Q: What does r2SCAN+rVV10 shifted to the HSE06 gap give for YScBr3 (C2/m, monoclinic)?
A: The refractive index at long wavelengths is 2.73, the electronic permittivity is 7.45, the refractive index at 589 nm is 1.90, the birefringence at long wavelengths is 0.167, the birefringence at 589 nm is 0.167 and the onset of direct absorption at 1 per μm is 1.25 eV.

Q: What does r2SCAN+U+rVV10 shifted to the HSE06 gap give for KAgVBr6 (C2, monoclinic)?
A: The refractive index at long wavelengths is 2.20, the electronic permittivity is 4.85, the refractive index at 589 nm is 2.43, the birefringence at long wavelengths is 0.475, the birefringence at 589 nm is 1.423 and the onset of direct absorption at 1 per μm is 1.25 eV.

Q: What does r2SCAN+rVV10 shifted to the HSE06 gap give for Rb3CeTb3Se8 (R-3m)?
A: The refractive index at long wavelengths is 2.27, the electronic permittivity is 5.17, the refractive index at 589 nm is 2.52, the birefringence at long wavelengths is 0.204, the birefringence at 589 nm is 0.383 and the onset of direct absorption at 1 per μm is 2.35 eV.

Q: What does r2SCAN shifted to the HSE06 gap give for NaLa(SeO3)2 (P21/c, monoclinic)?
A: The refractive index at long wavelengths is 1.86, the electronic permittivity is 3.48, the refractive index at 589 nm is 1.90, the birefringence at long wavelengths is 0.046, the birefringence at 589 nm is 0.048 and the Abbe number is 37.

Task: estimate the r2SCAN+U shifted to the HSE06 gap result for 2H-BaNiO3.
Answer: refractive index at long wavelengths 2.35, electronic permittivity 5.53, refractive index at 589 nm 2.51, birefringence at long wavelengths 0.257, birefringence at 589 nm 0.316 and Abbe number 10

Task: estimate the r2SCAN+rVV10 shifted to the HSE06 gap result for Rb2NaLuBr6 (Fm-3m, cubic).
Answer: refractive index at long wavelengths 1.75, electronic permittivity 3.06, refractive index at 589 nm 1.78, Abbe number 32, onset of direct absorption at 1 per μm 5.68 eV and calculated onset above band gap 0.27 eV

Task: estimate the r2SCAN+rVV10 shifted to the HSE06 gap result for Rb3As (P63/mmc).
Answer: refractive index at long wavelengths 2.65, electronic permittivity 7.01, refractive index at 589 nm 2.25, birefringence at long wavelengths 0.237, birefringence at 589 nm 1.111 and onset of direct absorption at 1 per μm 0.62 eV

Task: estimate the r2SCAN shifted to the HSE06 gap result for CuGe2P3 (Cc).
Answer: refractive index at long wavelengths 3.74, electronic permittivity 14.0, refractive index at 589 nm 4.67, birefringence at long wavelengths 0.137, birefringence at 589 nm 0.571 and onset of direct absorption at 1 per μm 1.22 eV

Task: estimate the r2SCAN+rVV10 shifted to the HSE06 gap result for Pm2TbIn3Se6 (C2/m).
Answer: refractive index at long wavelengths 2.93, electronic permittivity 8.59, refractive index at 589 nm 3.42, birefringence at long wavelengths 0.151, birefringence at 589 nm 0.369 and onset of direct absorption at 1 per μm 2.00 eV

Task: estimate the r2SCAN shifted to the HSE06 gap + SOC result for Ba2InAsTe5 (Cmc21).
Answer: refractive index at long wavelengths 3.22, electronic permittivity 10.4, refractive index at 589 nm 3.95, birefringence at long wavelengths 0.597, birefringence at 589 nm 1.125 and onset of direct absorption at 1 per μm 1.47 eV

Q: What does r2SCAN shifted to the HSE06 gap give for Ba3Tm2O5Cl2 (I4/mmm, tetragonal)?
A: The refractive index at long wavelengths is 1.87, the electronic permittivity is 3.50, the refractive index at 589 nm is 1.90, the birefringence at long wavelengths is 0.010, the birefringence at 589 nm is 0.010 and the Abbe number is 44.

Q: What does r2SCAN+rVV10 shifted to the HSE06 gap give for NaLuSe2 (R-3m, rhombohedral)?
A: The refractive index at long wavelengths is 2.36, the electronic permittivity is 5.58, the refractive index at 589 nm is 2.50, the birefringence at long wavelengths is 0.127, the birefringence at 589 nm is 0.169 and the Abbe number is 13.

Task: estimate the r2SCAN+rVV10 shifted to the HSE06 gap result for BiNpBr6 (C2/m, monoclinic).
Answer: refractive index at long wavelengths 2.12, electronic permittivity 4.49, refractive index at 589 nm 2.27, birefringence at long wavelengths 0.194, birefringence at 589 nm 0.379 and onset of direct absorption at 1 per μm 2.68 eV

Task: estimate the r2SCAN shifted to the HSE06 gap + SOC result for Cs4US5 (I4).
Answer: refractive index at long wavelengths 2.05, electronic permittivity 4.20, refractive index at 589 nm 2.33, birefringence at long wavelengths 0.128, birefringence at 589 nm 0.259 and onset of direct absorption at 1 per μm 2.13 eV

Task: estimate the r2SCAN shifted to the HSE06 gap result for KCe2N3 (P63/mmc, hexagonal).
Answer: refractive index at long wavelengths 2.67, electronic permittivity 7.11, refractive index at 589 nm 2.98, birefringence at long wavelengths 0.343, birefringence at 589 nm 0.453 and onset of direct absorption at 1 per μm 2.60 eV

Task: estimate the r2SCAN shifted to the HSE06 gap result for K4V2O5S2 (C2/m, monoclinic).
Answer: refractive index at long wavelengths 1.92, electronic permittivity 3.68, refractive index at 589 nm 2.02, birefringence at long wavelengths 0.280, birefringence at 589 nm 0.395 and Abbe number 9.9

Q: What does r2SCAN+U shifted to the HSE06 gap give for AgMnO2 (C2/m, monoclinic)?
A: The refractive index at long wavelengths is 2.42, the electronic permittivity is 5.86, the refractive index at 589 nm is 2.59, the birefringence at long wavelengths is 0.307, the birefringence at 589 nm is 0.348 and the onset of direct absorption at 1 per μm is 2.67 eV.

Task: estimate the r2SCAN+rVV10 shifted to the HSE06 gap result for Ba4PdP2 (I-42d, tetragonal).
Answer: refractive index at long wavelengths 3.34, electronic permittivity 11.1, refractive index at 589 nm 4.03, birefringence at long wavelengths 0.564, birefringence at 589 nm 0.624 and onset of direct absorption at 1 per μm 0.99 eV

Task: estimate the r2SCAN+U shifted to the HSE06 gap result for Li3Sr2MoO6 (C2/m).
Answer: refractive index at long wavelengths 1.98, electronic permittivity 3.94, refractive index at 589 nm 2.04, birefringence at long wavelengths 0.086, birefringence at 589 nm 0.068 and onset of direct absorption at 1 per μm 2.07 eV

Task: estimate the r2SCAN+rVV10 shifted to the HSE06 gap result for CrGeS3 (P21/m, monoclinic).
Answer: refractive index at long wavelengths 3.50, electronic permittivity 12.3, refractive index at 589 nm 4.94, birefringence at long wavelengths 0.490, birefringence at 589 nm 1.500 and onset of direct absorption at 1 per μm 1.32 eV

Task: estimate the r2SCAN shifted to the HSE06 gap result for Cs2LiAlH6 (P-3m1).
Answer: refractive index at long wavelengths 1.78, electronic permittivity 3.15, refractive index at 589 nm 1.82, birefringence at long wavelengths 0.004, birefringence at 589 nm 0.004 and Abbe number 25

Task: estimate the r2SCAN shifted to the HSE06 gap + SOC result for PbB12H12 (P31c).
Answer: refractive index at long wavelengths 1.96, electronic permittivity 3.85, refractive index at 589 nm 2.02, birefringence at long wavelengths 0.015, birefringence at 589 nm 0.017 and Abbe number 22

Q: What does r2SCAN+rVV10 shifted to the HSE06 gap give for K2DySbTe4 (P2/m)?
A: The refractive index at long wavelengths is 3.01, the electronic permittivity is 9.05, the refractive index at 589 nm is 3.98, the birefringence at long wavelengths is 0.400, the birefringence at 589 nm is 1.207 and the onset of direct absorption at 1 per μm is 1.93 eV.

Q: What does r2SCAN shifted to the HSE06 gap give for Ba2LuNbO6 (Fm-3m)?
A: The refractive index at long wavelengths is 2.08, the electronic permittivity is 4.31, the refractive index at 589 nm is 2.13, the Abbe number is 30, the onset of direct absorption at 1 per μm is 4.53 eV and the calculated onset above band gap is 0.00 eV.

Q: What does r2SCAN+rVV10 shifted to the HSE06 gap give for Fr2NaAmBr6 (Fm-3m, cubic)?
A: The refractive index at long wavelengths is 1.74, the electronic permittivity is 3.02, the refractive index at 589 nm is 1.78, the onset of direct absorption at 1 per μm is 2.65 eV, the calculated onset above band gap is 0.13 eV and the onset of direct absorption at 10 per μm is 6.20 eV.

Task: estimate the r2SCAN+rVV10 shifted to the HSE06 gap result for Cs2SnI2Cl4 (I4/mmm, tetragonal).
Answer: refractive index at long wavelengths 1.90, electronic permittivity 3.60, refractive index at 589 nm 1.98, birefringence at long wavelengths 0.123, birefringence at 589 nm 0.176 and onset of direct absorption at 1 per μm 2.55 eV

Q: What does r2SCAN+U shifted to the HSE06 gap give for NiW3(PO4)6 (P1)?
A: The refractive index at long wavelengths is 1.96, the electronic permittivity is 3.84, the refractive index at 589 nm is 2.00, the birefringence at long wavelengths is 0.062, the birefringence at 589 nm is 0.101 and the onset of direct absorption at 1 per μm is 1.27 eV.

Task: estimate the r2SCAN+rVV10 shifted to the HSE06 gap result for C11H9BrN2O2 (P-1).
Answer: refractive index at long wavelengths 1.85, electronic permittivity 3.41, refractive index at 589 nm 1.92, birefringence at long wavelengths 0.535, birefringence at 589 nm 0.640 and Abbe number 16

Q: What does r2SCAN shifted to the HSE06 gap give for Cu2PdO4 (P-1, triclinic)?
A: The refractive index at long wavelengths is 3.53, the electronic permittivity is 12.4, the refractive index at 589 nm is 4.77, the birefringence at long wavelengths is 0.220, the birefringence at 589 nm is 2.238 and the onset of direct absorption at 1 per μm is 1.57 eV.

Q: What does r2SCAN shifted to the HSE06 gap give for alpha′H-Ca2SiO4?
A: The refractive index at long wavelengths is 1.70, the electronic permittivity is 2.89, the refractive index at 589 nm is 1.72, the birefringence at long wavelengths is 0.007, the birefringence at 589 nm is 0.007 and the Abbe number is 58.
Experiment gives Ca2SiO4 (Pnma) a refractive index of 1.654 (powder, at 589 nm, greatest principal value, petrographic microscope) and a size of the birefringence of 0.012 (γ).

Task: estimate the r2SCAN+U shifted to the HSE06 gap result for CoAlO3 (R-3, rhombohedral).
Answer: refractive index at long wavelengths 2.14, electronic permittivity 4.60, refractive index at 589 nm 2.22, birefringence at long wavelengths 0.029, birefringence at 589 nm 0.037 and Abbe number 22

Q: What does r2SCAN shifted to the HSE06 gap give for NaBiB2O5 (C2)?
A: The refractive index at long wavelengths is 1.77, the electronic permittivity is 3.14, the refractive index at 589 nm is 1.81, the birefringence at long wavelengths is 0.107, the birefringence at 589 nm is 0.118 and the Abbe number is 34.